Calculations on CsRb5H6 (C2/m) with r²SCAN+rVV10 yield an average volume per atom of 27 Å3/atom.

Calculations on monoclinic LaCuHgAu intermetallic (C2/m, No. 12) (2:2 superlattice) with r2SCAN yield an average volume per atom of 23 Å3/atom.

With r²SCAN+U+rVV10, we obtain for orthorhombic BiCoGeO5 (Pbam, No. 55) an average volume per atom of 11 Å3/atom.

With r2SCAN, we obtain for SrAg2GeS2Se2 (P1) (-1% biaxial strain in the (010) plane) an average volume per atom of 24 Å3/atom.

Calculations on RuSbTe4 (P1) with r²SCAN+rVV10 yield an average volume per atom of 28 Å3/atom.

With r2SCAN, we obtain for HfZr6Ti2 (P6/mmm) an average volume per atom of 21 Å3/atom.

Calculations on tetragonal TiNbBi intermetallic (P4/nmm, No. 129) with HISS yield an average volume per atom of 19 Å3/atom.

Calculations on trigonal TlBaCrCl6 (thallium barium chromium chloride) (P-31c, No. 163) with r²SCAN+U+rVV10 yield an average volume per atom of 30 Å3/atom.

Calculations on Tl4PaNp3O12 (R-3) with r²SCAN+U yield an average volume per atom of 16 Å3/atom.

Calculations on hexagonal ScFeP (scandium iron phosphide) (P-62m, No. 189) with r2SCAN yield an average volume per atom of 14 Å3/atom.

With PBEsol, we obtain for huanzalaite (MgWO4) (+0.8% (001) biaxial strain) an average volume per atom of 11 Å3/atom. When unstrained MgWO4 (P2/c) is measured, the volume is 10.98 Å³/atom (diffraction).

With PBEsol, we obtain for monoclinic NiCoSe4 (nickel cobalt selenide) (P2_1/c, No. 14) an average volume per atom of 16 Å3/atom.